Computed values

AgCoPO4 in P-1 by r2SCAN+U -> ΔE_f -1.77 eV atom⁻¹
TaNb2Mo in F-43m by r²SCAN -> interband contribution to ε_2 at 0.5 eV 40, interband contribution to ε_2 at 0.75 eV 19, interband contribution to ε_2 at 1 eV 14, interband contribution to ε_2 at 1.25 eV 15, interband contribution to ε_2 at 1.5 eV 21, interband contribution to ε_2 at 2 eV 18
HgCd3S4 in P-43m by HSE06 -> calculated band gap 1.66 eV
Mg2LaPd(001) slab in Cmcm, 12.4 Å film by optB88-vdW (remark: doubtful: it includes the strain energy of another functional's geometry) -> surface energy γ 0.93 J m-2
δ-GeS2, F on the S site (F_S), site 16d at 0 0.25 0.01 by r2SCAN+rVV10 with HSE06 band edges -> zero-phonon line for electron capture in charge state +1 1.71 eV, relaxation energy for electron capture in charge state +1 0.99 eV, mean phonon energy ħω for electron capture at q = +1 18 meV, lower limit of the Huang-Rhys parameter for electron capture at q = +1 54.4, classical barrier for nonradiative electron capture in the +1 charge state 0.13 eV, E_em (radiative e⁻ capture, initial charge +1) 0.73 eV
BaB4Se7 in Pmn21, at 600 K by r²SCAN -> intragrain lattice thermal conductivity along a for a grain size of 100 nm 1.1 W/(m·K), b-axis lattice thermal conductivity of a single 100 nm grain 1.6 W/(m·K), single-grain lattice thermal conductivity κ_l (c axis, 100 nm grain) 1.7 W/(m·K)
Ca2HgNAs in P4/mmm by PET-OMAD-S (machine-learned potential) -> minimum optical phonon frequency ω_min at the Γ point (imaginary modes negative) -53.52 cm^-1
Sc4MgPd5 in P4/mmm by r²SCAN -> K_0 116 GPa
TiW in P4/nmm by HSE06 -> density of electronic states g(E) within roughly 0.2 eV on either side of the Fermi level 0.921 states/eV per atom, Fermi velocity averaged over the Fermi surface 4.601 10⁵ m/s
Rb2Bi(ClO4)5 in P-1 by r²SCAN -> mean atomic volume 15.5 Å³/atom; vs expt.: volume 15.50 Å³/atom (diffraction)
W5Ag in Cmmm, +2% biaxial strain in the (001) plane by MACE-MPA-0 (machine-learned potential) -> minimum optical phonon frequency ω_min at the Γ point (imaginary modes negative) 58.18 cm^-1
V2Pd5Pt in I4/mmm by rev-vdW-DF2 (remark: doubtful: it includes the strain energy of another functional's geometry) -> ΔH_mix relative to VPt3 (Pm-3m) and VPd3 (Pm-3m) -11.01 meV atom⁻¹